Computed values

PET-OMAD-S (machine-learned potential) gives BeHgS2 in #115 an elastic stiffness c44 of 40.43 GPa, a Voigt-Reuss-Hill Poisson ratio ν_VRH of 0.316, a longitudinal wave speed c_L in a polycrystal of 4.400 km s⁻¹, a polycrystalline shear wave velocity of 2.281 km s⁻¹ and a Debye temperature Θ_D from the average sound velocity of 284.9 K.
r²SCAN+rVV10 gives BaTe2Tl2 in #166 a ΔE_f of -1.03 eV atom⁻¹.
r²SCAN gives B2 RuAl in Pm-3m (-2% biaxial strain in the (001) plane) a product of resistivity and electron mean free path in the ab plane of 5.415 10⁻¹⁶ Ω m², a product of resistivity and electron mean free path along the c direction of 5.617 10⁻¹⁶ Ω m², an energy difference ΔE with respect to the unstrained lattice of 12.67 meV atom⁻¹ and an average in-plane normal stress (+ tensile, − compressive) of -7.809 GPa.
GGA-PBEsol gives Al2CoRu in #123 (remark: without LO-TO splitting) a top zone-centre optical mode of 387 cm-1.
r²SCAN predicts that Ba3HfO9Pb2 in #123 (remark: doubtful) has a near-Fermi-level density of states (DOS, window half-width ≈ 0.4 eV) of 0.032 states/eV per atom.
r²SCAN+rVV10 gives AsCs in #19 a magnetic moment per atom of 0.00 μ_B/atom.
GGA-PBEsol gives Ga2LiSn in #225 (on the lattice of LiAg2Sn) (remark: doubtful) a near-Fermi-level density of states (DOS, window half-width ≈ 0.2 eV) of 0.501 states/eV per atom and an average Fermi velocity of 9.482 10⁵ m/s.
In experiments on unstrained CeO2 (Fm-3m), the volume is 13.19 Å³/atom (295 K, diffraction). SevenNet-0 (machine-learned potential) predicts that cubic CeO2 (+1% biaxial strain in the (001) plane) has a cell volume per atom of 13.8 A^3/atom.
GGA-PBEsol predicts that Ge4MoNb in #123 has a near-Fermi-level density of states (DOS, window half-width ≈ 0.2 eV) of 0.319 states/eV per atom, a modulus of rigidity (Hill average) of 132.5 GPa, an isotropic Young's modulus in the Voigt–Reuss–Hill (VRH) scheme of 314.5 GPa, an elastic stiffness c11 of 275.9 GPa, an elastic stiffness c12 of 132.0 GPa and an elastic stiffness c13 of 85.46 GPa.
Experimentally, Rb2Se (Fm-3m) has a density of 3.22 g/cm³ and a = 8.01 Å (quoted from the D'Ans-Lax handbook). GGA-PBEsol gives antifluorite Rb2Se in #225 a ρ of 3.295 g cm⁻³, a mean NN distance of 3.446 Å, a lattice constant a of 7.957 Å and a mean Rb-site bond distance (CN = 4) of 3.446 Å.
r²SCAN+rVV10 predicts that BNU3 in #63 has a ρ of 14.57 g cm⁻³, an energy relative to the most stable decomposition products of 385 meV atom⁻¹, a crystal binding energy relative to isolated atoms of 6.24 eV atom⁻¹ and a Fermi-level density of states of 1.12 per eV per atom.
Measurements on CuLuSe2 (trigonal, P-3) find a density of 7.35 g/cm³ (X-ray). r²SCAN gives CuLuSe2 in #113 a ρ of 7.47 g cm⁻³, an energy relative to the most stable decomposition products of 47 meV atom⁻¹ and a crystal binding energy relative to isolated atoms of 4.64 eV atom⁻¹.
HSE predicts that the (010) surface of GeSc2SeTe3 in Imm2 (8.7 Å film) has a calculated energy band gap of 0.87 eV.
PBE+D3(BJ) gives an atomically thin sheet of 1T'-MoTe2 (2 layers) an energy of cleavage of 0.61 J/m2.
GGA-PBE predicts that As2Cs2Sn in #72 has a magnetic moment per atom of 0.00 μ_B/atom.
r²SCANh gives HfO4Sn in #88 a calculated smallest direct gap of 4.80 eV, a ρ of 8.90 g cm⁻³ and an energy relative to the most stable decomposition products of 89 meV atom⁻¹.
r²SCAN predicts that CO2Th2 in #164 has a ΔE_f of -2.64 eV atom⁻¹.
VASP (PBEsol with hybrid band edges) gives GaAs, doped with 10^19.15 cm⁻³ Be, grown at 1000 °C with anion share 0.3 a log10 of the hole concentration in cm⁻³ of 19.15, a log₁₀(compensating charge density/cm⁻³) of 15.42, a log₁₀ solid solubility (cm⁻³) of 20.08 and a supersaturation (μ − μ_sat) of -0.471 eV.
r²SCAN predicts that Ac7CoN2 in #164 has a ρ of 8.49 g cm⁻³, an energy relative to the most stable decomposition products of 20 meV atom⁻¹, a crystal binding energy relative to isolated atoms of 4.40 eV atom⁻¹ and a Fermi-level density of states of 0.52 per eV per atom.
LDA predicts that CaAuBi in F-43m has a ΔE_f of -0.79 eV atom⁻¹.
GGA-PBEsol gives Cu2Be3P in R-3m a calculated energy band gap of 0.00 eV.
r²SCAN+rVV10 predicts that AuCdNaO2 in #107 has a cell volume per atom of 14.0 A^3/atom.
When Si (cubic diamond, Fd-3m) at ambient pressure is measured, the bulk modulus is 98 GPa (298 K). GGA-PBEsol gives 2H-Si (at 4 GPa) a bulk modulus B_0 of 110 GPa.
LDA gives an atomically thin sheet of HSi3 (two layers, turned 180°, H over H) a calculated direct band gap of 1.308 eV.